Calculated properties

compound  symmetry  case  measured  method  remark  result
Hf2TiSiC4  P3m1  at 2 GPa  -  PBE0  -  theoretical band gap Eg 2.29 eV
Bi2GeO5  Cmc21  Ge(i) center  -  r2SCAN with HSE06 band edges  further charges may be stable  E(+4/+3) - E_VBM 2.37 eV; E_CBM - E(+4/+3) 1.39 eV
Tb3Co4Ge13  Pm-3n  -  -  r²SCAN  -  Co–Ge nearest-neighbor distance 2.39 Å; smallest germanium–germanium separation d_min 2.68 Å; Tb–Ge nearest-neighbor distance 3.06 Å
Sr2MgIr2Ga  Ibam  -  -  r²SCAN  -  average QTAIM charge of Sr 1.28 e; average QTAIM charge of Mg 1.51 e; average QTAIM charge of Ir -2.25 e; average QTAIM charge of Ga 0.42 e
ZrAgCd2  P4/mmm  -  -  MACE-MPA-0 (machine-learned potential)  -  lowest optical-branch frequency at the BZ center (negative for an imaginary mode) 68.07 cm⁻¹
4H-SiC/Ta0.9Sn0.1O2.45 interface  -  -  -  r2SCAN with hybrid band edges  a learned potential made the glass  valence band offset (barrier for holes from 4H-SiC into Ta0.9Sn0.1O2.45) 2.00 eV
tetrataenite (FeNi)  -  -  FeNi (Fm-3m): resistivity 45 μΩ cm  GGA-PBEsol  -  resistivity ρ at 300 K 2.7 micro-ohm cm
W2SiC  Imm2  -  -  r²SCAN  -  E_f 0.28 eV atom⁻¹
La5Co2Te  I4/mcm  -  -  r²SCAN  -  ρ × λ (worst axis) 46.4 ×10⁻¹⁶ Ω m²; degree of spin polarization of the current -9 %
Er2Cu(SO4)2(TeO3)2  P-1  -  -  r2SCAN+U  -  total magnetic moment without the 4f contribution 0.00 μB per formula unit
In2B2AsP3  Pm  -  -  RPA@r2SCAN  -  E_f -0.03 eV atom⁻¹
CsBaMnS4  P21/m  -  -  r2SCAN+rVV10  -  hole effective mass at 7° from the a axis 1.1 m₀; mh* along b 1.8 m₀; effective mass of holes at 7° to the ab-plane normal 3.8 m₀
Ba2Cr3As2O2  I4/mmm  -  -  r²SCAN  -  size of the As NMR quadrupolar coupling CQ 16.7 MHz; As NQR frequency ν_NQR (highest line) 8.34 MHz; oxygen electric field gradient (Vzz) 5.71 ×10²¹ V/m²; ηQ(O) 0.76; size of the O NMR quadrupolar coupling CQ 3.53 MHz; O NQR frequency ν_NQR (highest line) 0.972 MHz
Sr6N2Te3  R-3c  -  -  r2SCAN+rVV10  -  E_f -1.52 eV atom⁻¹
La2Pd4AlGe3  P-4m2  -  -  r²SCAN  -  theoretical band gap Eg 0.00 eV
PdHg  P213  -  PdHg (P4/mmm): volume 16.95 Å³/atom (diffraction)  r²SCAN  -  volume 18.1 Å^3/atom